DFT results

| Crystal | Space group | Theory | Result | measured |
|---|---|---|---|---|
| CaAg2 | Imma | r²SCAN | volume 23.0 A^3/atom | volume 23.05 Å³/atom (diffraction) |
| Sr2Ir5Ge4 | Fmmm | r²SCAN | zz component of the Sr electric-field-gradient tensor in its principal axis system 3.98 ×10²¹ V/m²; EFG asymmetry parameter η at the Sr site 0.92; magnitude of the Sr quadrupole coupling constant 29.3 MHz; highest zero-field quadrupole resonance frequency of the Sr nuclei 4.54 MHz; zz component of the Ge electric-field-gradient tensor in its principal axis system -9.49 ×10²¹ V/m²; EFG asymmetry parameter η at the Ge site 0.90 | - |